| Formula | Symmetry | Case | expt. | Functional | Calculated E_g [eV] |
|---|---|---|---|---|---|
| TiAg2Cs2S4 | P4_2/mcm, no. 132 | using the r2SCAN-rVV10 relaxed structure | optical gap 2.44 eV (at an unstated temperature, from optical measurements) | DD-r²SCANH with spin-orbit coupling | 3.02 |
| SnCaRa | Pnma, no. 62 | - | - | HSE06 | 0.64 |
| InSb0.756P0.244 | F-43m, no. 216 | random substitutional alloy | - | HSE06 | 0.43 |
| HfPa2SiN2 | I-4m2, no. 119 | NM calculation | - | r²SCAN | 0.00 |
| Prussian blue analogue CdPdC6N6 | - | - | - | HSE06 | 5.81 |
| Al2MgGeN4 | Pmn2_1, no. 31 | - | - | DD-r²SCANH with spin-orbit coupling | 5.76 |
| K3ZrS3 | C2/m | - | - | r²SCAN+rVV10 | 0.57 |
| TlInS2-III | P63/mmc | - | TlInS2 (C2/c): band gap 2.2 eV (indirect) | HSE06 | 0.88 |
| Ti2MnNa2Te6 | C2/m, no. 12 | - | - | HSE06 | 0.31 |
| Sn2Ba5As6 | Pbam, no. 55 | - | - | HSE06 | 0.53 |
| Ga2SrI6 | R3, no. 146 | - | - | HSE06 | 3.40 |
| MgCaRbCsSb2 | Pmm2, no. 25 | 1/1 superlattice | - | DD-r²SCANH | 2.15 |
| BaWN3 | C2/m | - | - | HSE06 | 2.04 |
| Ga2NaKH8 | R-3m, no. 166 | - | - | r²SCAN | 4.94 |
| ZrS2Cl2 | C2/m, no. 12 | - | - | HSE06 | 2.33 |
| Na2SrPbCl6 | R3 | +2.25% shear strain between [11-20] and [1-100] | - | HSE06 | 5.38 |
| C15H17Cl2NO | Cc, no. 9 | - | - | HSE06 | 4.53 |
| Ba3NCl3 | C2/m | - | - | r²SCAN+rVV10 | 1.92 |
| AlIn7P8 | F-43m, no. 216 | - | - | HSE06 | 1.64 |
| TaZrSi | I4/mmm, no. 139 | +3% shear, axes [001] and [100] | - | r²SCAN | 0.00 |
| Cd2Rb2Si2O7 | P-31m, no. 162 | - | - | HSE06 | 4.25 |
| BiZn2SbO6 | R-3, no. 148 | - | - | PBEsol | 2.07 |
| C6O2N4F6 | P2_1/c, no. 14 | - | - | HSE06 | 5.49 |
| SnC9Si2 | P-4m2, no. 115 | +3.6% strain along [110], no Poisson relaxation | - | AM05 | 0.00 |
| Sn2Al2O7 | C2/c, no. 15 | lattice parameters set to Al2Ge2O7 values | - | revTPSS | 2.24 |
| Al3Cu2Y | P6/mmm, no. 191 | +1.5% shear, axes [0001] and [11-20] | - | r²SCAN+SOC | 0.00 |
| Zr2NiIn5 | P42/mnm | - | - | r²SCAN | 0.00 |
| HfSc2Ca3As6(010) surface | C2/m, no. 12 | slab thickness = 17.7 Å | - | HISS | 0.00 |
| PtCuLa4Ba2O10 | Cmmm, no. 65 | - | - | HSE06 | 3.33 |
| InO | I4/mmm, no. 139 | - | - | DD-r²SCANH with spin-orbit coupling | 2.34 |
| TiCs2SeS2 | Cmcm, no. 63 | - | - | r²SCAN+rVV10 | 1.51 |
| IrCoSb2Te2 | P2_1, no. 4 | - | - | ωB97X | 4.80 |